Simulation summary

Calculations on B4N2PAs (space group R3m) with HSE06 yield a lattice constant a of 2.954 Å, a lattice constant c of 28.96 Å, a density of 4.032 g/cm³, a mean distance to the nearest neighbour of 1.706 Å, a shortest distance from As to its first shell of neighbours of 1.900 Å and a longest distance from As to its first shell of neighbours of 2.057 Å. With PBEsol, we obtain for Al2Ag2Co (space group R3m) (spin-polarized, FM) a lattice constant a of 2.814 Å, a lattice constant c of 32.26 Å, a density of 7.400 g/cm³ and a mean distance to the nearest neighbour of 2.614 Å. With r2SCAN+D3(BJ), we obtain for AlTe (space group C2/m) a lattice constant a of 7.094 Å, a lattice constant b of 4.101 Å, a lattice constant c of 8.639 Å, a density of 4.085 g/cm³, a mean distance to the nearest neighbour of 2.609 Å and a mean distance from Te to its 3 nearest neighbours of 2.675 Å. Calculations on Y at the Tb position in C15 Al2Tb (12.5% Y doping) with PBEsol yield a lattice constant a of 7.780 Å, a mean distance from the doped site to its 16 nearest neighbours of 3.267 Å and a change in volume per atom of 0.199 %. Calculations on Au at the Cd position (next to 1 S and 3 Se) in ordered Mg0.5Cd0.5S0.75Se0.25 (space group R3m) (1 of 8 replaced) with r2SCAN yield a lattice constant a of 4.099 Å, a lattice constant c of 40.64 Å, a mean distance from the doped site to its 4 nearest neighbours of 2.559 Å and a change in volume per atom of -0.854 %. With rVV10, we obtain for In2Ba2Se5 (space group Pbca) a lattice constant a of 12.429 Å, a lattice constant b of 13.821 Å and a lattice constant c of 13.372 Å. Experiment gives it a = 12.225, b = 13.657, c = 13.182 Å (diffraction, on the paper's own axes). Calculations on GeBr2 (space group P-3m1) with r2SCAN+rVV10 yield a lattice constant a of 3.989 Å, a lattice constant c of 6.326 Å, a density of 4.428 g/cm³, a mean distance to the nearest neighbour of 2.812 Å and a mean distance from Br to its 3 nearest neighbours of 2.812 Å. With r2SCAN+D3(BJ), we obtain for Al2AgCuC2O2Cl8 (space group P1) (uniaxially strained by +1.5% along [010]) a lattice constant a of 6.837 Å, a lattice constant b of 7.080 Å, a lattice constant c of 8.535 Å, a density of 2.462 g/cm³, a mean distance to the nearest neighbour of 1.864 Å and a shortest distance from O to its first shell of neighbours of 1.124 Å. With r2SCAN, we obtain for Zr at the Sc position (11-fold site) in ZnPt2Sc4 (space group R-3m) (1 of 16 replaced) a lattice constant a of 4.617 Å, a lattice constant c of 22.44 Å, a mean distance from the doped site to its 11 nearest neighbours of 3.045 Å and a change in volume per atom of 0.339 %. Calculations on L12 ZrRh3 (space group Pm-3m) with PBE yield a lattice constant a of 3.955 Å. When ZrRh3 (Pm-3m) is measured, a = 3.927 Å. Calculations on Pd at the Ir position in GaIr3La2 (space group R-3m) (1 of 12 replaced) with r2SCAN yield a lattice constant a of 5.710 Å, a lattice constant c of 12.26 Å, a mean distance from the doped site to its 12 nearest neighbours of 3.001 Å and a change in volume per atom of 0.354 %. With r2SCAN, we obtain for IrRhSrGe2 (space group I-4m2) (+1.5% isotropic strain within the (110) plane) a lattice constant a of 4.216 Å, a lattice constant c of 11.01 Å, a density of 8.967 g/cm³, a mean distance to the nearest neighbour of 2.629 Å, a shortest distance from Sr to its first shell of neighbours of 3.300 Å and a longest distance from Sr to its first shell of neighbours of 3.466 Å.